First-principles data

When Mg2PtGa [#194] is calculated with r2SCAN (remark: metallic, and in good metals electrons carry most of the heat), the bulk over shear modulus is 1.82, the longitudinal sound speed is 4.78 km/s, the transverse sound speed is 2.69 km/s, the mean sound speed is 3.00 km/s, the Debye temperature is 342 K and the minimum lattice thermal conductivity is 0.83 W/(m K).
We ran r²SCAN+rVV10 on LaAgSnSe3 [#63] and found that its field gradient Vzz (Sn) is -4.18 ×10²¹ V/m² and its field gradient's asymmetry (Sn) is 0.79.
We ran r2SCAN on Ga2Ge2O7 [#12] and found that its nearest neighbours (Ge–O) is 1.70 Å and its nearest neighbours (Ga–O) is 1.93 Å.
We ran LDA on WPt [#51] and found that its lowest optical phonon at the zone centre (negative if imaginary) is 91.42 cm⁻¹.
We ran r2SCAN on Mg8NiAu2 [#12] and found that its states at Fermi level with spin-orbit coupling is 0.36 per eV per atom.
When Kr(i)⁰ in La3PtSi3 [#2] (pure-element reservoirs, 28-atom supercell) is calculated with PET-MAD-S 1.6 (machine-learned potential), the defect formation energy is 5.0 eV.
When Co2PtNi [#139] (biaxially strained by -3% in the (100) plane) is calculated with r2SCAN, the lattice constant c is 7.239 Å, the density is 12.98 g/cm³, the mean distance to the nearest neighbour is 2.504 Å, the shortest distance from Ni to its first shell of neighbours is 2.496 Å, the longest distance from Ni to its first shell of neighbours is 2.628 Å and the strain normal to the (100) plane is 4.934 %.
We ran r2SCAN on a randomly mixed alloy of Ba0.8Sr2.2V2O8 [#166] (remark: The cell didn't keep the structure that is given, since the atoms of one kind of site moved 0.18 Å together, so its values are those of a distorted form) and found that its mean lengths of the given structures bonds (Sr–O) is 2.74 Å and its mean lengths of the given structures bonds (Ba–O) is 2.82 Å.
When VNi9Al2 [#123] is calculated with r2SCAN, the Curie temperature is 54 K, the mean field temperature is 72 K and the Curie Weiss temperature is 56 K.
When C15H17FN2O5 [#4] is calculated with r²SCAN+rVV10, the volume is 9 Å³/atom.
When Sc21Zr6N26 [#166] is calculated with r2SCAN, the net moment is 0.0 μB/atom.
We ran r2SCAN on BaCuPd2F8 [#2] and found that its distance to the next valence band of its spin is 0.00 eV.
We ran HSE06 on CaMgSe2 [R-3m] and found that its mean electron mass is 0.40 m_e.
We ran r²SCAN+rVV10 on a-Hf–Nb–Bi–O (22.3 at.% Hf, 8.1 at.% Nb, 1.9 at.% Bi and 67.7 at.% O) (remark: a learned potential made the glass) and found that its density is 7.894 g/cm³, its Young's modulus is 117.615 GPa, its mean coordination of the cations is 6.172, its mean bond length is 2.086 Å and its formation energy is -3.366 eV/atom.
Experiment gives ZnGeN2 (Pna21) a band gap of 3.2 eV (powder, diffuse reflectance at room temperature). When beta-NaFeO2-type zinc germanium dinitride (geometry: r2SCAN) is calculated with evGW0, the calculated band gap is 3.7 eV.
We ran r2SCAN on LiNi3Sn2 (211) [#58] (spin polarization neglected) and found that its work function is 4.4 eV.
We ran r²SCAN+rVV10 with HSE06 band edges on PtS2/WTeSe bilayer and found that its electron barrier from the lower sheet into the upper is -0.336 eV.
When V2GaC [#194] (at T = 300 K) is calculated with r2SCAN, the cubic forces at classical thermal displacements percent of harmonic is 13, the four phonon percent of heat carrying phonons scattering is 7 and the tunnelling percent of conductivity is 0.00.
When Pt2AgSn4 [#166] is calculated with OFR2, the energy of formation is -0.4 eV/atom.
When Cs2AlP3O10 [#14] (at T = 300 K) is calculated with r2SCAN, the lattice thermal conductivity within one 100 nm grain (a) is 0.42 W/(m K), the lattice thermal conductivity within one 100 nm grain (b) is 0.63 W/(m K) and the lattice thermal conductivity within one 100 nm grain (c) is 0.87 W/(m K).
When Th2Ge [#140] is calculated with r2SCAN, the resistivity times mean free path along worst axis is 21.2 ×10⁻¹⁶ Ω m².
We ran optB88-vdW on PbLaN [P4/nmm] and found that its calculated band gap is 0.0 eV.
We ran r²SCAN+rVV10 on Ca2NiRh [R3m] and found that its mean interband ε2 from 800 to 2500 nm is 22.
When simple hexagonal graphite (carbon) is calculated with r²SCAN+rVV10, the unscreened plasma energy of free electrons is 1.93 eV, the least unscreened plasma energy over polarisations is 0.61 eV, the lowest plasmon is 7.03 eV, the sunlight absorbed by an opaque piece is 75 %, the daylight through a 10 nm film is 59 % and the width of hyperbolic range is 0.00 eV.